crystal  space group  system  theory  remark  computed bandgap [eV]  lab value
Ru2Si  Pnma  -  optB86b-vdW  -  0.00  -
hexagonal Y3NiIr2Al3  P-62m  -  r2SCAN  -  0.00  -
tetragonal LaAgSe2  P-421m  -  HSE06  -  1.90  -
rhombohedral Ac3Pt8Au  R3m  -  r2SCAN  -  0.00  -
BiCrTe2  R-3m  -  HSE06  -  0.00  -
monoclinic Pb2SnF8  C2/m  -  HSE06  -  5.44  -
hexagonal W2Mo3C5  P-6m2  -  HSE06  -  0.00  -
rhombohedral Tb7RhBr12  R-3  -  HSE06  4f levels left out  0.47  -
monoclinic Ga3In3P2Sb4  Cm  biaxial ε∥ = -3%, (001) plane  PBE0  -  0.84  -
Sr2SnTe4  Ama2  -  HSE06  -  1.51  -
orthorhombic Pb2HgSe3  Immm  -  vdW-DF-C09  -  0.00  -
cubic SrSiF6  Fm-3m  -  r2SCAN  -  7.97  -
trigonal AlGaN2  P3m1  uniaxial [0001] strain of -2.4%  GW (G0W0@PBE)  -  4.41  -
monoclinic BaBeSiO4  Cm  -  r2SCAN  -  5.21  -
monoclinic WCl4  C2/m  -  r²SCANh  -  1.14  -
CaBi2O4  R-3m  sheet, 1 layer  rev-vdW-DF2  -  2.99  -
orthorhombic K2CuBr2Cl2  Fmmm  -  HSE06  -  2.38  -
tetragonal BaScF5  P4/mmm  in the BaYF5 lattice  HSE06  -  6.74  -
orthorhombic Sc7Ni2Te2  Imm2  -  r2SCAN  -  0.00  -
hexagonal La2PdAs2  P63/mmc  biaxial ε∥ = +2%, (0001) plane  HSE06  -  0.00  -
tetragonal Mg2ScSn  P4/mmm  -  SG4  -  0.00  -
rhombohedral KAgAl2Cl8  R-3  -  HSE06  -  5.34  -
orthorhombic BaCuScS3  Cmcm  -  HSE06  -  1.76  optical gap 2.06 eV (at an unstated temperature, by diffuse reflectance, on a powder)
Y4SnPTe2  Cmmm  P2/m order with 62% unlike pairs  HSEsol  -  0.00  -
rhombohedral K3AlF6  R-3  -  DSH  -  13.08  -
tetragonal CuAlSiSe4  I-4  -  HSE06  -  3.13  -
Na2CdIrF8  Cmmm  -  HSE06  -  2.21  -
rhombohedral MnCoF6  R-3  -  PBEsol+DMFT  not the ground state  3.52  -
hexagonal Ca2NAt  P63/mmc  -  r2SCAN  -  2.33  -
trigonal K2Pb2Ge2O7  P-3  -  HSE06  -  4.13  -
Li2PbP2O7  R32  -  r2SCAN  -  5.04  -
PdCu2Zn  I-4m2  -  r2SCAN  -  0.00  -